DFT results

compound & space group & case & experimental value & method & remark & result \\
\hline
ScMgZr & P4/nmm & - & - & r²SCAN & - & dip position in the reflection spectrum 440 nm; R$_{min}$ at the reflectivity dip 51 % \\
α-Rb$_{2}$Te & Pnma & for T = 300 K & - & r2SCAN+rVV10 & - & phonon frequency below which 50% of the heat is carried 26 cm^-1; phonon frequency below which 90% of the heat is carried 77 cm^-1 \\
monoclinic Co(IO$_{3}$)$_{2}$ & P2$_{1}$ & for T = 300 K & - & r²SCAN & - & phonon frequency below which 50% of the heat is carried 41 cm^-1; phonon frequency below which 90% of the heat is carried 101 cm^-1 \\
monoclinic HfO$_{2}$ & P2$_{1}$/c & Ag$_{i}$ center & - & DD-RSH-CAM & further charges may be stable & 0–0 transition energy for electron capture starting from charge state +2 4.73 eV; relaxation energy for electron capture in charge state +2 1.52 eV; PL peak position for radiative electron capture by the +2 charge state 3.21 eV; emission linewidth at room temperature for electron capture by the +2 charge state 0.80 eV \\
tetragonal Nb$_{3}$Mn$_{2}$Ge & I4$_{1}$/amd & double counting: fixed, bands: r2scan, kelvin: 600 & - & r2SCAN+DMFT at 600 K with a fixed double counting, paramagnetic & - & gap in the paramagnetic DMFT spectral function 0.0 eV; DMFT mass renormalization 1.40; coefficient of the T-linear electronic heat capacity per formula unit in DMFT 19.1 mJ/(mol K²); largest persistent on-site moment along one axis in the paramagnetic DMFT solution 0.50 μ_B; maximum instantaneous local moment along a single axis (DMFT) 2.08 μ_B \\
monoclinic BaCoSO & P2$_{1}$/m & - & - & HSEsol & - & net magnetization 0.0 μB per atom \\
orthorhombic Ag$_{2}$CdSnSe$_{2}$S$_{2}$ & Fmm2 & H$_{i}$ center, optimal growth conditions for forming the defect & - & r2SCAN+rVV10 with HSE06 band edges & - & E$_{form}$ (E$_{F}$ at midgap) 1.13 eV \\
Ti2FePd9 & P4/mmm & - & - & r²SCAN & - & volume 15 Å³/atom \\
monoclinic NaLiScMnSe$_{4}$ & P2/m & - & - & DFT-LDA & doubtful: it includes the strain energy of another functional's geometry & enthalpy of formation -1.1 eV/atom \\
Zr5Ge0.75Ga2.25 & P63/mcm & random alloy & - & r²SCAN & - & volume 20 Å³/atom \\
hexagonal BaZrSi$_{3}$O$_{9}$ & P-6c2 & conduction electrons & - & r2SCAN+SOC & - & max. power factor/τ (T = 300 K) 16 ×10¹⁰ W/(m K² s); max. power factor/τ (T = 600 K) 24 ×10¹⁰ W/(m K² s); max. power factor/τ (T = 900 K) 27 ×10¹⁰ W/(m K² s) \\
V6AuSn & Pm-3 & - & - & r2SCAN+SOC & - & V orbital moment for magnetization along [111] -0.017 μ_B; V orbital moment for magnetization along [2 −1 −1] -0.021 μ_B \\
tetragonal Pb$_{4}$CdTe$_{5}$ & I4/m & - & - & GGA-PBEsol & - & lowest Γ-point phonon frequency excluding acoustic modes (imaginary reported as negative) -34.69 cm^-1 \\
tetragonal Y$_{6}$InAgZn$_{4}$ & I4/mmm & - & - & r2SCAN+SOC & - & volume 24 Å³/atom \\
NiPd8B & C2/m & - & - & GGA-PBEsol & - & theoretical density 11.28 g/cm^3; energy relative to competing phases 33 meV atom⁻¹; total density of states (TDOS) at E$_{F}$ 0.80 per eV per atom \\
hexagonal K$_{6}$ZnO$_{4}$ & P6$_{3}$mc & - & - & HSE & - & calculated E$_{g}$ (direct) 3.05 eV; calculated E$_{g}$ (with SOC) 3.03 eV \\
Mg2Cu & Fddd & - & - & r²SCAN & - & electric field gradient V$_{zz}$ at Cu -3.31 ×10²¹ V/m²; asymmetry parameter η of the Cu EFG tensor 0.09; Cu quadrupolar coupling constant C$_{Q}$ (absolute value) 17.6 MHz; highest ν$_{NQR}$(Cu) 8.81 MHz \\
monoclinic Rb$_{2}$Ag$_{2}$ThO$_{4}$ & C2/m & constrained to the Rb$_{2}$Na$_{2}$ThO$_{4}$ lattice & - & r2SCAN+D4 & - & lowest Γ-point phonon frequency excluding acoustic modes (imaginary reported as negative) 52.97 cm^-1; mean clamped-ion dielectric constant 4.062; directionally averaged long-wavelength refractive index 2.015 \\
A-site-ordered spinel CuInCr$_{4}$S$_{8}$ & - & - & - & GW (G0W0@r2SCAN) & - & quasiparticle renormalization factor Z at the VBM 0.70; Z factor at the conduction band edge 0.74 \\
monoclinic ordered LiTe$_{0.5}$S$_{1.5}$ & Cc & - & LiTe0.5S1.5 (P21/c): band gap = 1.95 eV (powder, diffuse reflectance) & r²SCAN & doubtful: it relaxed to a cell whose proportions differ from the given one's by over 8% & calculated minimum vertical band gap 2.393 eV \\
cubic ordered Ba$_{1.5}$Sr$_{0.5}$ScTaO$_{6}$ & Pn-3m & - & - & r²SCAN & - & net magnetization 0.0 μB per atom \\
tetragonal ScRhAu$_{2}$ & P4/mmm & - & - & DFT-LDA & - & volume 16 Å³/atom \\
tetragonal ordered CdTe$_{0.5}$Se$_{0.25}$S$_{0.25}$ & I-42m & - & - & HSE & - & calculated E$_{g}$ 1.4 eV \\
Pt & Fm-3m & - & - & r2SCAN+D4 & - & m$_{spin}$(Pt) 0.00 μ_B \\